Calculated properties

rock-salt tin(II) telluride (SnTe) by PET-OMAD-S (machine-learned potential) => directionally averaged linear coefficient of thermal expansion (CTE) at 300 K 16.89 ppm/°C, macroscopic Grüneisen parameter at 300 K 1.669, isobaric heat capacity at 300 K 50.46 J/(mol K), 298.15 K entropy 100.36 J/(mol K); vs measured: linear thermal expansion coefficient 21 10⁻⁶/K (cubic, 270 K), heat capacity 12.422 cal/(mol K) (298 K), standard entropy 101.3 J/(mol K) (298 K)
fluorite-type strontium fluoride (SrF2) by r2SCAN => directionally averaged linear coefficient of thermal expansion (CTE) at 300 K 16.31 ppm/°C, macroscopic Grüneisen parameter at 300 K 1.601, isobaric heat capacity at 300 K 69.24 J/(mol K), 298.15 K entropy 80.19 J/(mol K); vs measured: linear thermal expansion coefficient 19 10⁻⁶/K (295 K), Grüneisen parameter 1.62 (298 K, from thermal expansion, thermal and elastic data), heat capacity 69.9 J/(mol K) (polycrystal, cast), standard entropy 82.1 J/(mol K) (298 K)
CaMg5N2Bi2 (I4/mmm) by PBEsol => directionally averaged linear coefficient of thermal expansion (CTE) at 300 K 14.52 ppm/°C, macroscopic Grüneisen parameter at 300 K 1.573, isobaric heat capacity at 300 K 226.1 J/(mol K), 298.15 K entropy 277.6 J/(mol K)
chalcopyrite copper indium diselenide (CuInSe2) (No. 122) by r2SCAN => directionally averaged linear coefficient of thermal expansion (CTE) at 300 K 8.226 ppm/°C, macroscopic Grüneisen parameter at 300 K 0.926, isobaric heat capacity at 300 K 96.32 J/(mol K), 298.15 K entropy 159.00 J/(mol K); vs measured: linear thermal expansion coefficient 6.6 10⁻⁶/K (chalcopyrite, 300 K), standard entropy 158.2 J/(mol K) (298.15 K, adiabatic calorimetry)
Lu₂AsPO₈ (No. 119) by r2SCAN => directionally averaged linear coefficient of thermal expansion (CTE) at 300 K 4.258 ppm/°C, linear thermal expansion coefficient perpendicular to the c axis at 300 K 3.769 ppm/°C, linear thermal expansion coefficient parallel to the c axis at 300 K 5.236 ppm/°C, macroscopic Grüneisen parameter at 300 K 0.820, isobaric heat capacity at 300 K 209.3 J/(mol K), 298.15 K entropy 213.8 J/(mol K)
FeSi (Pm-3m) by r2SCAN => directionally averaged linear coefficient of thermal expansion (CTE) at 300 K 8.447 ppm/°C, macroscopic Grüneisen parameter at 300 K 2.010, isobaric heat capacity at 300 K 42.16 J/(mol K), 298.15 K entropy 36.88 J/(mol K); vs measured: FeSi (P213): linear thermal expansion coefficient 15.7 10⁻⁶/K (polycrystal, 273 K, dilatometry), heat capacity 49.2 J/(mol K) (298 K), standard entropy 11 cal/(mol K) (298 K)
Be (beryllium) (No. 194) by r2SCAN => directionally averaged linear coefficient of thermal expansion (CTE) at 300 K 9.391 ppm/°C, macroscopic Grüneisen parameter at 300 K 1.099, isobaric heat capacity at 300 K 15.41 J/(mol K), 298.15 K entropy 8.479 J/(mol K); vs measured: linear thermal expansion coefficient 12.3 10⁻⁶/K (273.15 to 373.15 K, mean from 0 °C), Grüneisen parameter 1.18 (from cV/beta extrapolated to 0 K), heat capacity 16.44 J/(mol K) (298.15 K), standard entropy 9.5 J/(mol K) (298.15 K, evaluated compilation)
Be₂TeO (No. 8) by r2SCAN => directionally averaged linear coefficient of thermal expansion (CTE) at 300 K 6.805 ppm/°C, macroscopic Grüneisen parameter at 300 K 0.599, isobaric heat capacity at 300 K 71.64 J/(mol K), 298.15 K entropy 78.12 J/(mol K)